Calculated properties

ScRh2Ga4 (space group #166) by r2SCAN meta-GGA -> formation energy from the elements -0.7 eV/atom
Ba3Ag2Sb4 (space group #12) by optB88-vdW (remark: doubtful: it includes the strain energy of another functional's geometry) -> formation energy from the elements -0.7 eV/atom
orthorhombic PtSi (space group #62) by OFR2 -> formation energy from the elements -0.7 eV/atom [measured: formation enthalpy = -120 kJ/mol, or -0.62 eV/atom (298.15 K)]
Cu7Hf16N16Se12 (space group #160) by r2SCAN meta-GGA -> formation energy from the elements -1.5 eV/atom
Sb4Al3PAs6 (space group #160) by SevenNet-0 (machine-learned potential) (remark: doubtful: it relaxed to a cell whose proportions differ from the given one's by over 8%) -> formation energy from the elements -0.1 eV/atom
Fe0.233Ta0.767B (space group #63), statistically disordered mixed crystal by r2SCAN meta-GGA -> formation energy from the elements -0.6 eV/atom
Hf3N4 (space group #63) by r2SCAN meta-GGA -> formation energy from the elements -1.9 eV/atom
Co2V2O7 (space group #15) by r2SCAN+U -> formation energy from the elements -2.0 eV/atom
TlCuPaTe3 (space group #63) by r2SCAN+rVV10 -> formation energy from the elements -0.7 eV/atom
Zr5Ru4Zn (space group #123) by r2SCAN meta-GGA -> formation energy from the elements -0.6 eV/atom
Sr24UW7N32 (space group #1), no spin by r2SCANh -> formation energy from the elements -1.1 eV/atom
NiSnF6 (space group #12) by r2SCAN+U -> formation energy from the elements -2.6 eV/atom
C20H23N3O7 (space group #1) by r2SCAN+rVV10 -> formation energy from the elements -0.3 eV/atom
InVO4 (space group #62) by r2SCAN+rVV10 -> formation energy from the elements -2.3 eV/atom
CeTi4S8 (space group #166) by r2SCAN meta-GGA -> formation energy from the elements -1.8 eV/atom
Y2Cu5Zn5 (space group #47) by r2SCAN meta-GGA -> formation energy from the elements -0.3 eV/atom